Simulation summary

| Compound | Symmetry | experiment | Theory | Remark | Result |
|---|---|---|---|---|---|
| Al3Rh4Fe | Im-3m | - | r2SCAN meta-GGA | - | magnetic moment 0.00 μB/atom |
| (110)-oriented B2 RuTi surface | - | - | r2SCAN+rVV10 | - | surface energy 3.12 J/m2 |
| U3Sb2N2 | I4/mmm | - | HSE06 hybrid DFT | - | theoretical band gap 0.00 eV |
| Bi2Rb3Br9 | P1 | - | r2SCAN meta-GGA | - | volume 42.3 Å³/atom |
| Rb3BrF | P3m1 | - | r2SCAN meta-GGA | - | least plasma energy over polarisations 0.07 eV; share of sunlight that a flat surface absorbs 64 %; plasmonic quality −ε1/ε2 at 633 nm 0.00; reflectance at 633 nm 15 %; transmittance of daylight through a film 10 nm thick 85 % |
| ZnHfB2O6 | R-3 | - | PBEsol, at 300 K with vibrations | - | volume at 300 K with vibrations by PBEsol 9.90 Å³ per atom |
| B20 ruthenium monosilicide | - | density = 8.3 g/cm³ (cubic, T^4), a = 4.703 Å (FeSi type) | DFT (PBEsol) | - | density 8.325 g/cm³; mean distance to the nearest neighbour 2.378 Å; lattice constant a 4.688 Å; shortest distance from Ru to another atom 2.378 Å |
| MnMgKSb2 | I-4m2 | - | r2SCAN meta-GGA | - | density 4.12 g/cm³; energy above competing phases 68 meV/atom; cohesive energy 2.65 eV/atom; states at Fermi level 0.25 per eV per atom |
| In4Pd | Im-3m | - | r2SCAN meta-GGA | - | theoretical band gap 0.00 eV |
| BiAuK2 | Cmcm | - | r2SCAN+rVV10 | - | shear modulus 8 GPa; Young's modulus 21 GPa |
| WSn3O8 | Immm | - | PET-OMAD-S (machine-learned potential) | - | shear modulus (Hill average) 74.69 GPa; Young's modulus (Hill average) 191.4 GPa; highest zone-centre vibration of the computed cell 652.8 cm⁻¹; Poisson's ratio (Hill average) 0.281; longitudinal speed of sound in a polycrystal 5.717 km/s; transverse speed of sound in a polycrystal 3.153 km/s |
| CuAl | P4/nmm | - | DFT (PBEsol) | - | density of states within about 0.2 eV of the Fermi level 0.248 states/eV per atom; mean Fermi velocity 9.008 10⁵ m/s; Drude plasma energy (mean over directions) 7.101 eV; Drude plasma energy (in the basal plane) 7.623 eV; Drude plasma energy (along c) 5.919 eV; resistivity times mean free path, ρλ (mean over directions) 10.57 10⁻¹⁶ Ω m² |
| Rb2NbVO6 | Pmc21 | - | r2SCAN meta-GGA | - | volume 17.9 Å³/atom |
| UO2(OH)2 | P21/c | UO2(OH)2 (Pbca): volume = 12.59 Å³/atom (diffraction) | r2SCAN+rVV10 | - | volume 12.5 Å³/atom |
| Ca2SBr2 | R-3m | - | r2SCAN+rVV10 | or more | electron mass in the heaviest direction 50 mₑ |
| LaCuOSe | P4/nmm | a = 4.067, c = 8.797 Å (diffraction) | DFT (PBEsol) | - | lattice constant a 4.017 Å; lattice constant c 8.624 Å; density 7.096 g/cm³; mean distance to the nearest neighbour 2.420 Å; shortest distance between two atoms 2.358 Å |
| Ti5As6 | P-31m | - | derived from the RPA on formation and cohesion (on PBEsol's orbitals) | - | formation energy of a compound per As atom by the RPA -1.51 eV |
| Bi2GdO4Cl | P4/mmm | - | DFT (PBEsol) | - | largest spin moment on one atom 6.775 μB |
| MoWGe2Si2 | Cm | - | PET-OMat-S (machine-learned potential) | - | shear modulus (Hill average) 138.1 GPa; Young's modulus (Hill average) 330.6 GPa; Poisson's ratio (Hill average) 0.197; longitudinal speed of sound in a polycrystal 6.310 km/s; transverse speed of sound in a polycrystal 3.876 km/s; elastic Debye temperature 522.4 K |
| Pd2ScSi2 | I4/mmm | - | r2SCAN meta-GGA | - | density 6.52 g/cm³; energy above competing phases -12 meV/atom; cohesive energy 5.16 eV/atom; states at Fermi level 0.51 per eV per atom |
| TiWGe2 | P4mm | - | PET-MAD-S 1.6 (machine-learned potential) | without LO-TO splitting | highest zone-center phonon 346 cm-1 |
| WTaAl2 | P4/mmm | - | DFT (PBE) | - | lowest optical phonon at the zone centre (negative if imaginary) 72.72 cm⁻¹ |
| Sc2TeO6 (scandium tellurate) | P4_2/mnm | - | DFT (PBE) | - | density 4.76 g/cm³; energy above competing phases 12 meV/atom; cohesive energy 5.69 eV/atom |
| GaIn2N3 | Immm | - | PET-OMat-S+D3(BJ) (machine-learned potential) | - | lowest optical phonon at the zone centre (negative if imaginary) -144.4 cm⁻¹ |